Crystal; Symmetry; System; Functional; Remark; Result; measured
O5 Si1 Sr1 Zr1; C2/c; -; r²SCAN; -; "electronic permittivity 3.43; refractive index 1.85; birefringence 0.095; reflectance below the gap 0.089; electronic polarisability 11.6 Å³ per formula unit; highest polar longitudinal frequency 978 cm-1"; -
Mg3BN3; P4/mmm; -1% biaxial strain in the (001) plane; TASK; -; median energy of the optical transitions 9.301 eV; -
AgZnPO4; P21; Li on Zn's site, site 2a at 0.48 0.69 0.17, in equilibrium with the phases into which the crystal would decompose; r2SCAN with HSE06 band edges; further charges may be stable; formation energy with Fermi level in mid gap 0.56 eV; -
Ba2YTaO6; Fm-3m; O vacancy; r2SCAN with HSE06 band edges; "further charges may be stable; The perfect crystal gains by a distortion that a defect or a carrier set off in another calculation, so it is probably unstable at 0 K, and these numbers are for the undistorted form"; "zero phonon line (hole capture at charge +1) 3.34 eV; relaxation energy (hole capture at charge +1) 1.08 eV; mean phonon energy (hole capture at charge +1) 50 meV; lower bound on the Huang Rhys factor (hole capture at charge +1) 21.6; classical barrier to nonradiative capture (hole capture at charge +1) 1.17 eV; emission peak if radiative (hole capture at charge +1) 2.25 eV"; -
C1 In1 Ta1 W1; P6̄m2; -; PET-MAD-S 1.6 (machine-learned potential); -; lowest optical phonon at the zone centre (negative if imaginary) 47.38 cm⁻¹; -
Ta(110) on CaO(001) (rock salt structure); -; -; r2SCAN+rVV10; this method failed a lab check: a work of adhesion's change between two substrates; "work of separation 1.27 J/m²; work of adhesion (at most twice the metal's surface energy) 1.27 J/m²; contact angle 124 degrees"; -
double perovskite calcium orthotellurate; -; -; HSE; -; calculated band gap 5.5 eV; -
Ag1 F3 Na1; P2₁/c; -; r²SCAN; -; formation energy -2.0 eV per atom; -
arsenic triselenide (As₂Se₃); P1̄; positive charge carriers (holes); HSE06 + SOC; -; "highest power factor over relaxation time (300 K) 4.9 ×10¹⁰ W/(m K² s); highest power factor over relaxation time (600 K) 11 ×10¹⁰ W/(m K² s); highest power factor over relaxation time (900 K) 15 ×10¹⁰ W/(m K² s)"; -
Cu1 Ni2 O8 P2; P2₁/c; at 300 K; r2SCAN+U; -; "cubic forces at classical thermal displacements percent of harmonic 13; four phonon percent of heat carrying phonons scattering 5; tunnelling percent of conductivity 3"; -
Ge1 Hf3 O8; I4̄2m; Ge–Hf exchange defect, charge: 0; r²SCAN; -; energy to exchange two nearby atoms 1.47 eV; -
Pt1 Ru3; Pm3̄m; -; r²SCAN; -; "shear modulus 203 GPa; Young's modulus 504 GPa"; -
F8 H2 Na2 Pd1; C2/m; -; r2SCAN shifted to the HSE06 gap; -; "onset of direct absorption at 1 per μm 4.41 eV; calculated onset above band gap 0.07 eV; onset of direct absorption at 10 per μm 5.91 eV; direct absorption at 589 nm 0.00 per μm; efficiency of an ideal solar cell 0.5 μm thick by direct absorption 0.0 %"; -
O15 Rh5 Sr6; R32; (213̄1) surface plane, top layer O (out of RhO₂), then Sr (out of SrO), a half-occupied layer of O, Rh, SrO, RhO, 2 O and RhO₂, from the bulk band edges; r²SCAN; -; surface ionization energy 4.0 eV; -
rhombohedral K₂Sn₂O₃; -; -; r2SCAN+rVV10; -; magnetic moment 0.0 μB per atom; -
Ag1 Br4 Na1 Sn1; Imma; -; r2SCAN+rVV10; -; "energy above hull 45 meV/atom; cohesive energy 2.91 eV/atom; density 4.38 g/cm³; formation energy with spin-orbit coupling -0.942 eV/atom"; -
Al2 H6 O7 Rb2; Aea2; -; HSE; -; "calculated least direct gap 6.30 eV; calculated band gap with spin-orbit coupling 6.30 eV"; -
Ag2 Cd1 O4 Pb1; I4̄2m; -; SevenNet-0 (machine-learned potential); without LO-TO splitting; highest zone-center phonon 457 cm⁻¹; -
(In₂O₃)₀.₃₈₄(SnO₂)₀.₄(Ga₂O₃)₀.₁₄₄(Al₂O₃)₀.₀₇₂ glass; -; -; r2SCAN+rVV10; "a learned potential made the glass; this method failed its lab check; its conductivities tend to be low"; "Allen-Feldman thermal conductivity (100 K) 0.430 W/(m K); Allen-Feldman thermal conductivity (150 K) 0.569 W/(m K); Allen-Feldman thermal conductivity (200 K) 0.667 W/(m K); Allen-Feldman thermal conductivity (250 K) 0.735 W/(m K); Allen-Feldman thermal conductivity (400 K) 0.842 W/(m K); Allen-Feldman thermal conductivity (500 K) 0.874 W/(m K)"; -
Cs4 Cu1 K1 O2 Te1; P4/mmm; -; r2SCAN+D4; -; lowest optical phonon at the zone centre (negative if imaginary) 21.63 cm⁻¹; -
SnSbAsSe; R3m; -; r2SCAN+rVV10; -; calculated band gap 1.0 eV; -
Cs2NpO2F4; C2/m; -; r2SCAN+U; -; "quadrupole coupling size (O) 1.97 MHz; highest NQR line (O) 0.591 MHz; field gradient Vzz (F) 3.96 ×10²¹ V/m²; field gradient's asymmetry (F) 0.99"; -
La1 Li1 Pd1 Sn1; F4̄3m; -; r2SCAN + SOC; -; "valence spin splitting 20 meV; conduction spin splitting 0.00 meV"; -
Al1 As4 Ga1 In4 P2; Cm; -1.5% biaxial strain in the (001) plane; PET-MAD-S 1.6+D3(BJ) (machine-learned potential); -; lowest optical phonon at the zone centre (negative if imaginary) 42.77 cm⁻¹; -
In1 Se1 Te2; P2₁/m; positive charge carriers (holes); r2SCAN + SOC; The undoped crystal's own electrons and holes change the coefficient by 10 μV/K or more up to 10²¹ per cm³ at 300 K, up to 10²¹ at 600 K and up to 10²¹ at 900 K, and the second set's often at heavier doping and lower temperature too. Those values, of which some even have their sign reversed, hang on the overlap, and on giving electrons and holes the same relaxation time. r2SCAN can close a real gap; "Seebeck coefficient at 900 K (doping 1e+20 per cm³) -1 μV/K; Seebeck coefficient at 900 K (doping 1e+21 per cm³) -4 μV/K"; -
Sc2Ni3P4; P-4m2; -; r²SCAN; -; resistivity times mean free path along worst axis 21.3 ×10⁻¹⁶ Ω m²; -
Ba3 Ga2 Hf1 O8; P3̄m1; -; r²SCAN; -; "mean Bader charge (Ba) 1.58 e; mean Bader charge (Ga) 1.87 e; mean Bader charge (Hf) 2.69 e; mean Bader charge (O) -1.40 e"; -
B19 MoIr; Pmma; -1% biaxial strain in the (001) plane; vdW-DF2; -; volume 16 Å³ per atom; unstrained MoIr (Pmma): volume 14.64 Å³/atom (diffraction)
Ca2MgPN; P4/mmm; -; r²SCAN; -; "field gradient Vzz (Ca) -8.61 ×10²¹ V/m²; field gradient's asymmetry (Ca) 0.14; quadrupole coupling size (Ca) 8.50 MHz; highest NQR line (Ca) 1.82 MHz; field gradient Vzz (Mg) -6.25 ×10²¹ V/m²; field gradient's asymmetry (Mg) 0.00"; -
Al3 Ca1 Ge2 Mg2 Pt1; Amm2; -; r²SCAN; -; "elastic constant (C44) 46.8 GPa; elastic constant (C55) 57.6 GPa; elastic constant (C66) 60.8 GPa"; -
In3GaP3Sb; R3m; -; HSE; -; lowest optical phonon at the zone centre (negative if imaginary) 41.36 cm⁻¹; -
ordered Ba₀.₂₅Sr₀.₂₅Ca₀.₅Se; P2/m; (101̄) surface plane, top layer BaCaSe₂, then Se, from the bulk band edges; r2SCAN+rVV10; -; surface ionization energy 4.5 eV; -